DFT results

With GGA-PBE, we obtain for hexagonal elpasolite Cs2F6FeNa a volume of 18 Å³ per atom. When it is measured, the volume is 17.28 Å³/atom (diffraction).

With r²SCAN+rVV10, we obtain for orthorhombic HgSeTe2Tl4 (Iba2, orthorhombic) a volume of 31 Å³ per atom.

Calculations on AcZnSnH (P3m1) with r²SCAN yield a volume of 22 Å³ per atom.

With GGA-PBE, we obtain for cubic Li3S4V (P-43m, cubic) a volume of 27 Å³ per atom.

Calculations on rhombohedral CdMg4Te5 (R3m, rhombohedral) with GGA-PBE yield a volume of 35 Å³ per atom.

Calculations on 3C-SiC (F-43m) (+1.6% uniaxial strain along [110]) with LDA yield a volume of 10 Å³ per atom. Experimentally, unstrained SiC (F-43m) has a volume of 10.35 Å³/atom (diffraction).

Calculations on triclinic ClINbS2 (P-1, triclinic) with r²SCAN+rVV10 yield a volume of 25 Å³ per atom.

With GGA-PBEsol, we obtain for tetragonal C3Si2Ti (I-4m2, tetragonal) ((001) in-plane biaxial strain of -0.5%) a volume of 11 Å³ per atom.

With r²SCAN, we obtain for GaF3 (R-3c) a volume of 12 Å³ per atom. As measured, it has a volume of 11.77 Å³/atom (293 K, diffraction).

Calculations on tetragonal AgRh3Zr8 (P4/mmm, tetragonal) with r²SCAN yield a volume of 20 Å³ per atom.

Calculations on delafossite copper gallium oxide (R-3m, rhombohedral) with r²SCAN+rVV10 yield a volume of 11 Å³ per atom. In experiments on CuGaO2 (R-3m), the volume is 11.32 Å³/atom (diffraction).

With r²SCAN, we obtain for IrPt (P-6m2) a volume of 15 Å³ per atom.